Computed values

formula  space group  case  method  atomic volume [Å³ per atom]  measured
LaNaO₆Zr₂  I-42m, No. 121  +2% biaxial strain in the (001) plane  DFT-LDA  13.4  -
Bi₂Ge₂Te₅  P-3m1, No. 164  -  DFT-LDA  29.2  -
AuCl₄Cs  C2/c, No. 15  -  r2SCAN+rVV10  30.1  -
L12 AlCu₃  -  -  PET-OMAD-S (machine-learned potential)  12.0  -
Li2RhCu  Pmmm  -  r²SCAN  12.5  -
hexagonal close-packed Re  -  -1.5% biaxial strain in the (10-10) plane  GGA-PBEsol  14.3  unstrained Re (P63/mmc): volume = 14.71 Å³/atom (diffraction)
Li2AuAs  Cmcm  -  r²SCAN  17.6  -
Pb2GeS3  P21/m  -  r2SCAN+rVV10  27.6  -
rock-salt SSr  -  -  r²SCAN  27.6  volume = 27.26 Å³/atom (diffraction)
NiAs-type SnCu  P63/mmc  -  SevenNet-0 (machine-learned potential)  19.4  volume = 19.33 Å³/atom (diffraction)
AlSi₃Y₂  P-6m2, No. 187  -  r²SCAN  19.7  -
BaBr₂  P-6, No. 174  -  r2SCAN+rVV10  33.4  BaBr2 (Pnma): volume = 33.90 Å³/atom (diffraction)
BiPd  R3m, No. 160  -  r²SCAN  23.7  BiPd (P63/mmc): volume = 22.04 Å³/atom (diffraction)
CoMnS₂  Pmn2₁, No. 31  -  r²SCAN  19.5  -
ordered Cs₀.₄Li₀.₆Br  C2/m, No. 12  -  r2SCAN+rVV10  30.4  -
ClCsO₃U  P2₁/m, No. 11  -  GGA-PBE  24.2  volume = 22.59 Å³/atom (296 K, diffraction)
Ba₂Br₄F₂Zn  P-4m2, No. 115  -  r²SCAN  27.1  -
rutile GeO₂  P4₂/mnm, No. 136  +1.5% biaxial strain in the (001) plane  MACE-MPA-0 (machine-learned potential)  9.9  unstrained GeO2 (P42/mnm): volume = 9.26 Å³/atom (diffraction)
La3Nb2N6  I4/mmm  -  r²SCAN  15.2  volume = 15.17 Å³/atom (155 K, diffraction)
Zr2Fe  I4/mcm  -  GGA-PBEsol  18.0  volume = 19.01 Å³/atom (diffraction)
Ca₅Co₃O₈  F222, No. 22  -  r2SCAN+U  12.1  -
ZrNb2C3  P-3m1  -  GGA-PBE  11.9  -
CaMnO₆Pd₂  C2/m, No. 12  -  r2SCAN+U  13.3  -
HgTe  F-43m  -  SCAN  34.1  volume = 33.70 Å³/atom (diffraction)